Calculated properties

## orthorhombic NaCuZrSe3 (sodium copper zirconium selenide) [Pnma, #62]
r2SCAN results
splitting of the top two valence bands: 0.00 eV

## cubic ScZr3N4 (scandium zirconium nitride) [Pm-3m, #221]
r2SCAN results
computed electronic band gap: 0.00 eV

## DyMoO4Cl [C2/m], Pm on Dy's site, in the growth that favours it most
r2SCAN with HSE06 band edges results
defect formation energy at the valence band maximum (q = 0): -0.02 eV

## orthorhombic CaV4O6 (calcium vanadium oxide) [Cmcm, #63]
HSE06 results
computed electronic band gap: 0.41 eV

## film of Zn2V2O7(021) [C2/m] on CuGaS2(110) [I-42d]
r2SCAN+rVV10 with HSE06 band edges results
valence band offset of the film with respect to the substrate: -2.53 eV
conduction band offset of the film with respect to the substrate: -1.26 eV

## a-(ZrO2)0.461(HfO2)0.416(La2O3)0.124
r2SCAN+rVV10 results
remark: a learned potential made the glass
Cahill-Pohl minimum thermal conductivity at 300 K: 0.89 W/(m·K)
high-temperature minimum thermal conductivity (Cahill model): 0.98 W/(m·K)
longitudinal sound velocity v_l: 4.92 km/s
shear wave velocity: 2.55 km/s

## PrFe4P12 [Im-3]
HSE06 results
atomic volume: 13.7 Å3/atom
measured: volume 14.03 Å³/atom (diffraction)

## monoclinic PuH2CP2O6 [C2/m, #12]
r2SCAN results
electron DOS effective mass: 14 mₑ
effective density of states at the conduction band edge at 300 K: 1.4e+21 cm^-3
splitting between the lowest CB and the next like-spin CB: 0.00 eV
E_CBM(opposite spin) − E_CBM: 1.05 eV
hole mass: 11 mₑ
m_h* (DOS): 5.7 mₑ

## monoclinic intermetallic LaAu2Sn2 [P2_1/m, #11]
r2SCAN results
L* (CIELAB colour): 80
a* coordinate in CIELAB color space: -2
CIELAB b* (+ yellow, − blue): 1
colour coordinate C* (CIELAB): 2

## tetragonal intermetallic Ni5Cu4 [I4/mmm, #139]
r2SCAN results
principal component of the electric field gradient at the copper site: 0.16 ×10²¹ V/m²
copper electric field gradient (EFG) asymmetry parameter: 0.12
absolute value of eQV_zz/h at the copper nucleus: 0.840 MHz
max. NQR freq. (Cu): 0.421 MHz

## tetragonal NaAgF4 (sodium silver fluoride) [I4/mcm, #140]
r2SCAN results
optical dielectric constant: 2.68
ionic dielectric constant: 2.48
refractive index: 1.64
double refraction: 0.079
sub-gap reflectivity R: 0.058
α_e: 6.77 Å³ per formula unit

## orthorhombic HfNb8B12 (hafnium niobium boride) [Immm, #71]
r2SCAN results
stiffness coefficient c11: 574 GPa
stiffness coefficient c12: 164 GPa
stiffness coefficient c13: 113 GPa
stiffness coefficient c22: 486 GPa
stiffness coefficient c23: 157 GPa
stiffness coefficient c33: 575 GPa

## ZrSn2Se6 [R-3]
HSE06+D3(BJ) results
atomic volume: 24.8 Å3/atom

## monoclinic RbMgMnCl6 (rubidium magnesium manganese chloride) [C2, #5], (1 0 0)-oriented surface, 6.5 Å film
r2SCAN results
conduction band minimum below the vacuum level: 6.35 eV

## LaMg3P3 [R-3]
r2SCAN results
in-plane electron effective mass m*_ab: 0.43 mₑ
c-axis electron effective mass: 4.2 mₑ

## FeB(110) [Pnma]/PbS(100) [Fm-3m] stack
r2SCAN+rVV10 with HSE06 band edges results
remark: this method failed a lab check: a barrier's change between two metals on one substrate
Schottky barrier Φ_p: 0.36 eV